DFT results

Task: estimate the r2SCAN result for CaSc2Si2 (P42/mnm).
Answer: density 2.87 g/cm³, decomposition energy ΔE_d (compound minus competing phases) 133 meV atom⁻¹, atomisation energy per atom 4.51 eV per atom and electronic DOS g(E_F) 0.30 per eV per atom

Q: What does r2SCAN give for Bi₄MoTeO₁₂ (P2₁, #4)?
A: The density is 8.59 g/cm³, the decomposition energy ΔE_d (compound minus competing phases) is 22 meV atom⁻¹ and the atomisation energy per atom is 4.32 eV per atom.

Task: estimate the r2SCAN result for ZrNb₂C₂ (Immm, #71).
Answer: density 7.06 g/cm³, decomposition energy ΔE_d (compound minus competing phases) 14 meV atom⁻¹, atomisation energy per atom 7.50 eV per atom and electronic DOS g(E_F) 0.29 per eV per atom

Task: estimate the r2SCAN result for IrNi₇ (Fm3̄m, #225).
Answer: density 11.24 g/cm³, ⟨d_NN⟩ 2.507 Å, length of lattice vector a 7.090 Å and average of the 12 shortest interatomic distances from the Ir site 2.507 Å

Q: What does r2SCAN+rVV10 give for ZnO-Ga₂O₃-In₂O₃ glass (molar ratio 75.8:14.3:9.9) (remark: a learned potential made the glass)?
A: The density is 5.838 g/cm³, the elastic modulus (E) is 99.103 GPa, the mean cationic coordination number ⟨CN⟩ is 4.533, the mean nearest-neighbour bond distance is 2.002 Å and the ΔE_form is -1.705 eV per atom.

Q: What does r2SCAN give for WC-type niobium nitride?
A: The density is 8.17 g/cm³, the atomisation energy per atom is 6.94 eV per atom and the electronic DOS g(E_F) is 0.083 per eV per atom.
As measured, NbN (NaCl type, Fm-3m) has a cohesive energy of 7.405 eV per atom. As measured, NbN (hexagonal) has a density of 8.43 g/cm³.

Task: estimate the r2SCAN result for Ca₂BN (P2₁/c, #14).
Answer: density 2.30 g/cm³, decomposition energy ΔE_d (compound minus competing phases) 115 meV atom⁻¹, atomisation energy per atom 4.51 eV per atom and electronic DOS g(E_F) 0.23 per eV per atom

Q: What does r2SCAN give for BaIn₂RuO₆ (R3, #146)?
A: The density is 7.07 g/cm³, the decomposition energy ΔE_d (compound minus competing phases) is 68 meV atom⁻¹, the atomisation energy per atom is 4.90 eV per atom and the electronic DOS g(E_F) is 0.16 per eV per atom.

Task: estimate the r2SCAN result for Ba₂Mg₆In (P3̄m1, #164).
Answer: density 3.255 g/cm³, ⟨d_NN⟩ 3.177 Å, length of lattice vector a 6.571 Å, c-axis lattice parameter 7.303 Å and average of the 5 shortest interatomic distances from the Mg site 3.128 Å

Task: estimate the r2SCAN result for MgAlB₄ (P6/mmm, #191) (superlattice, 1/1 stacking).
Answer: density 2.939 g/cm³, ⟨d_NN⟩ 1.975 Å, length of lattice vector a 3.031 Å, c-axis lattice parameter 6.714 Å, Al–neighbour distance averaged over the 12 closest atoms 2.352 Å and Mg–neighbour distance averaged over the 12 closest atoms 2.500 Å
Measurements on MgAlB4 (P6/mmm) find a = 3.047, c = 6.724 Å (298 K, synchrotron X-ray powder diffraction).

Task: estimate the r2SCAN result for Heusler Co₂TaAl.
Answer: density 10.42 g/cm³, decomposition energy ΔE_d (compound minus competing phases) -102 meV atom⁻¹, atomisation energy per atom 5.75 eV per atom and electronic DOS g(E_F) 0.19 per eV per atom

Q: What does vdW-DF-cx give for Ga₃PSe₂ (R3m, #160)?
A: The density is 4.75 g/cm³ and the decomposition energy ΔE_d (compound minus competing phases) is 19 meV atom⁻¹.